Computed values

compound & space group & case & functional & remark & result & experiment \\
\hline
NbRh2Zn & I4/mmm & - & DFT (PBEsol) & - & mean atomic volume 14 Å3/atom & - \\
Mg2IrAg & P4/mmm & - & DFT (r2SCAN) & - & width of the energy range where the principal components of Re ε differ in sign 0.00 eV; mean imaginary part of the interband dielectric function from 800 to 2500 nm 20 & - \\
Sc$_{4}$HfN$_{5}$ & Immm, no. 71 & - & DFT (r2SCAN) & - & single-crystal elastic constant C44 181 GPa; single-crystal elastic constant C55 172 GPa; single-crystal elastic constant C66 182 GPa & - \\
ScGeSbTe4 & Cm & neutral Cu interstitial, 42-atom cell & DFT (r2SCAN) & - & maximum host-atom displacement Δr$_{max}$ 0.503 Å & - \\
FeSe$_{2}$ & Pa$\bar{3}$, no. 205 & F$_{Se}$ center & r2SCAN with HSE06 band edges & - & unpaired-electron count n$_{unp}$ at a net charge of +1 0.00; unpaired-electron count n$_{unp}$ at a net charge of 0 1 & - \\
YSc$_{3}$Ga$_{4}$ & P4/mmm, no. 123 & - & DFT (r2SCAN) & metallic, and in good metals electrons carry most of the heat & bulk/shear modulus ratio 2.27; longitudinal elastic wave velocity (v$_{l}$) 4.85 km/s; transverse sound velocity 2.56 km/s; v$_{m}$ 2.86 km/s; Debye temperature 316 K; minimum phonon thermal conductivity 0.76 W/(m·K) & - \\
Mg$_{2}$Rh$_{2}$IrZn$_{5}$ & P4/mbm, no. 127 & - & DFT (r2SCAN) & - & rhodium 4d occupation number per atom 9.0; DOS-weighted average of E − E$_{F}$ over occupied Rh 4d states -2.44 eV; iridium 5d occupation number per atom 8.6; DOS-weighted average of E − E$_{F}$ over occupied Ir 5d states -2.36 eV; zinc 3d occupation number per atom 10; DOS-weighted average of E − E$_{F}$ over occupied Zn 3d states -7.47 eV & - \\
SbS$_{2}$ & C2/m, no. 12 & - & r2SCAN+rVV10 & - & calculated energy gap 0.9 eV & - \\
TlBiTi$_{2}$O$_{6}$ (11$\bar{2}$0) & R3m, no. 160 & - & DFT (r2SCAN) & - & surface ionization potential 4.8 eV & - \\
rock-salt ZnO & Fm-3m & interstitial Cu & a hydrogen-like model (on r2SCAN's band mass) & a hydrogen-like estimate & depth of the donor charge transition level from the CBM 0.01 eV & - \\
YSbF8 & P21/m & (100) surface, ending in F over half a plane of F and Sb & DFT (r2SCAN) & - & mean of the two principal surface stresses (tension positive) 0.4 N/m & - \\
α-GeSe & Pnma, no. 62 & - & HSE06+D3 & - & mean atomic volume 23 Å3/atom & volume = 22.91 Å³/atom (diffraction) \\